Simulation summary

r2SCAN run on HfNi2Al5 in I4/mmm, tetragonal, -3% biaxial strain in the (001) plane finished: average DOS within approximately ±0.2 eV of the Fermi level = 0.259 states/eV per atom, strain energy = 22.76 meV per atom, average in-plane stress (tensile positive) = -8.939 GPa
r2SCAN run on Ge3O4 in P4_2/mbc, tetragonal finished: cell volume per atom = 13.0 Å³ per atom
r2SCAN run on Fe2CoAl in Immm, (112) surface, ending in Fe2CoAl over Fe2CoAl finished: isotropic surface stress f (tensile positive) = 1.7 N/m
r2SCAN run on Sr4PdGa in C2/c finished: average QTAIM atomic volume of Sr = 28.0 Å3, average QTAIM atomic volume of Pd = 44.7 Å3, average QTAIM atomic volume of Ga = 63.5 Å3
PBEsol run on Ta2ZrMoC4 in Pmmm, orthorhombic finished: wavenumber of the lowest-lying optical phonon at the Brillouin zone centre (negative if imaginary) = 108.7 cm⁻¹
r2SCAN + spin-orbit coupling run on SrCuBi in P6_3/mmc, hexagonal, electrons as charge carriers (remark: The undoped crystal's own electrons and holes change the coefficient by 10 μV/K or more up to 10²⁰ per cm³ at 300 K, up to 10²¹ at 600 K and up to 10²¹ at 900 K, and the second set's often at heavier doping and lower temperature too. Those values hang on the overlap, and on giving electrons and holes the same relaxation time. r2SCAN can close a real gap) finished: Seebeck coefficient at 600 K and a carrier concentration of 1e+18 cm⁻³ = -24 uV/K, Seebeck coefficient at 600 K and a carrier concentration of 1e+19 cm⁻³ = -32 uV/K, Seebeck coefficient at 600 K and a carrier concentration of 1e+20 cm⁻³ = -94 uV/K, Seebeck coefficient at 600 K and a carrier concentration of 1e+21 cm⁻³ = -135 uV/K
r2SCAN run on V2O3(SeO3)2 in P21/c finished: first-order pressure coefficient of the electronic gap = -43.4 meV/GPa, computed band-gap deformation potential dE_g/d ln V = 1.65 eV, computed volume deformation potential of the minimum direct band gap = 1.65 eV, bulk modulus = 37.9 GPa
r2SCAN run on ZrTi2Pd3 in P4/mmm, tetragonal finished: λ_dip (reflectance) = 440 nm, R_min at the reflectivity dip = 41 %
r2SCAN+rVV10 run on InOAt in Pmmn, orthorhombic finished: hole DOS mass mdh = 2.9 m₀, effective density of states at the valence band edge at 300 K = 1.2e+20 per cm³, energy offset between the first and second valence bands = 0.00 eV
r2SCAN run on RhPd2Pt in P4/mmm, tetragonal finished: number of electrons in occupied 4d states per Rh atom = 8.1, occupied Rh 4d band center relative to the Fermi level = -2.68 eV, number of electrons in occupied 4d states per Pd atom = 9.2, occupied Pd 4d band center relative to the Fermi level = -2.97 eV, number of electrons in occupied 5d states per Pt atom = 9.0, occupied Pt 5d band center relative to the Fermi level = -2.97 eV
r2SCAN run on MoMnRhGe in F-43m finished: small-sphere absorption in water over the 400–700 nm range = 7.6 μm²/μm³, small-sphere absorption in water over the 700–1350 nm range = 2.6 μm²/μm³
r2SCAN run on Ba2Cu5Zn12 in R-3m, rhombohedral finished: ε2 at 0.5 eV excluding the intraband (Drude) term = 115, ε2 at 0.75 eV excluding the intraband (Drude) term = 95, ε2 at 1 eV excluding the intraband (Drude) term = 66, ε2 at 1.25 eV excluding the intraband (Drude) term = 40, ε2 at 1.5 eV excluding the intraband (Drude) term = 26, ε2 at 2 eV excluding the intraband (Drude) term = 22
r2SCAN run on SrCaMnSe3 in Cmcm, orthorhombic, Va_Se[0] center (6-fold site), 36-atom cell (remark: not the ground state) finished: net spin magnetic moment per cell = 30 μ_B, largest atomic spin magnetic moment = 4.408 μ_B
r2SCAN run on La2Y in R-3m finished: cell volume per atom = 36.6 Å³ per atom
r2SCAN run on In3Ga2Sn2 in C2/m finished: number of electrons in occupied 4p states per Ga atom = 2.0, occupied Ga 4p band center relative to the Fermi level = -3.73 eV, number of electrons in occupied 5s states per Sn atom = 1.4, occupied Sn 5s band center relative to the Fermi level = -6.81 eV, number of electrons in occupied 5p states per Sn atom = 2.4, occupied Sn 5p band center relative to the Fermi level = -3.16 eV
r2SCAN+rVV10 run on Na5InCl6 in C2/m, monoclinic finished: effective hole mass mh parallel to [101] = 1.6 m₀, hole effective mass along [010] = 20 m₀, effective hole mass mh parallel to [10−1] = 42 m₀
r2SCAN run on Pd5Cu3 in Cmmm, orthorhombic finished: lightness (L*) = 84, CIE a* = 1, b* (CIELAB color) = 4, C* (CIELAB color) = 4
r2SCAN+rVV10 run on HfLaSiOx glass (Hf:La:Si = 78:14:8) (remark: a learned potential made the glass; this method failed its lab check; its conductivities tend to be low) finished: Allen–Feldman (AF) thermal conductivity at T = 300 K = 0.769 W/m-K, heat diffusivity at 300 K = 0.320 mm²/s
r2SCAN run on SrPd2Si2 in P4/nmm, tetragonal finished: strontium 4d density of states at the Fermi energy per eV per strontium atom = 0.44, palladium 4d density of states at the Fermi energy per eV per palladium atom = 0.25, silicon 3p density of states at the Fermi energy per eV per silicon atom = 0.50
r2SCAN run on CaPd5Sn3 in Cmcm, orthorhombic finished: calcium 3d density of states at the Fermi energy per eV per calcium atom = 0.29, palladium 4d density of states at the Fermi energy per eV per palladium atom = 0.23, tin 5s density of states at the Fermi energy per eV per tin atom = 0.056, tin 5p density of states at the Fermi energy per eV per tin atom = 0.54
the Bethe-Salpeter equation (on r2SCAN's bands) run on SrHfTi2O7 in I-4m2, gap: G0W0 finished: BSE-calculated electron–hole binding energy of the lowest-lying spin-singlet exciton = 0.390 eV, E(first bright exciton) − E(S1) = 61 meV, energy of the first non-dark singlet exciton relative to the lowest singlet = 61 meV, total oscillator strength of the lowest bright exciton = 2.18 per nm³, lowest bright exciton oscillator strength for optimally polarised light = 3.3 per nm³, singlet–triplet energy gap ΔEST = 28.0 meV
r2SCAN+rVV10 run on TlYSnBr6 in P-31c, trigonal finished: me* in the ab plane = 1.9 m₀, me*[001] = 1.5 m₀
r2SCAN+U run on MnPd2F6 in C2/m, monoclinic finished: B0 = 43 GPa
r2SCAN run on MgHf in Pmmn, orthorhombic finished: E_form = 0.03 eV atom⁻¹
r2SCAN run on calcium carbide-III in C2/m, monoclinic finished: first-order pressure coefficient of the electronic gap = -48.8 meV/GPa, computed band-gap deformation potential dE_g/d ln V = 2.88 eV, computed volume deformation potential of the minimum direct band gap = 2.09 eV, bulk modulus = 59.0 GPa [expt.: CaC2 (CaC2-I, tetragonal, I4/mmm): bulk modulus = 62 GPa (powder, in situ high-pressure XRD)]
ensemble Monte Carlo (on r2SCAN's valleys corrected by HSE06) run on sodium gallate in Pna2_1, orthorhombic finished: Monte Carlo electron mobility along the field = 140 cm2/V·s, average energy per electron in an electric field of 300 kV/cm = 0.094 eV, average electron transit velocity for the first 50 nm traveled in a 300 kV/cm field = 1.47 10⁷ cm/s, drift velocity of electrons in an electric field of 300 kV/cm = 1.53 10⁷ cm/s
HSE06 run on Pb2ZnGe2O7 in P-42_1m, tetragonal finished: computed minimum direct band gap = 3.590 eV, median optical excitation energy = 8.653 eV
r2SCAN+rVV10 run on Sr2CdI6 in P-31m finished: monolayer ionization potential = 7.09 eV, monolayer electron affinity χ = 3.60 eV, vertical distance between the top and bottom atoms of a layer = 3.57 Å, single-layer strain on separation from the parent crystal = 0.0 %, interlayer distance in the bulk crystal = 7.03 Å, minimum interatomic separation between neighbouring layers = 4.25 Å
r2SCAN+rVV10 run on rhombohedral Sb(0001)/monoclinic LaTaO4(001) interface finished: shortest film–substrate distance = 3.01 Å, dipole-induced potential shift at the interface = 0.345 eV
r2SCAN run on LaTaNbRu2 in I-4m2, tetragonal finished: C11 = 210 GPa, C12 = 137 GPa, C13 = 110 GPa, C33 = 163 GPa, C44 = 19.8 GPa, C66 = 61.0 GPa
r2SCAN run on RhCu2Sn4 in R-3m, rhombohedral finished: total DOS at the Fermi energy calculated with SOC = 0.36 per eV per atom
GAM run on HfTa3Nb3C7 in R3m, rhombohedral finished: average DOS within approximately ±0.4 eV of the Fermi level = 0.320 states/eV per atom